Gd7Mo6O30Sc (No. 148) was studied in r²SCAN+U (remark: the magnetic order is undecided), where its magnetic moment equals 1.1 μB/atom. sulfur trioxide (No. 62) was studied in HSE12s+SOC (remark: doubtful: it relaxed to a cell whose proportions differ from the given one's by over 8%), where its volume equals 12 Å³/atom. Measurements on SO3 (Pna21) find a volume of 14.34 Å³/atom (diffraction). Within DFT (LDA), a (10-10) slab of Sb2SnTi6 (thickness: approx. 12 Å, indexing: ordered cell) is found to have a work function of 3.7 eV. Pt2Se10Sn2Ti (No. 12) (pressure: 3 GPa) was studied in r²SCAN+D3(BJ), where its calculated band gap equals 0.0 eV.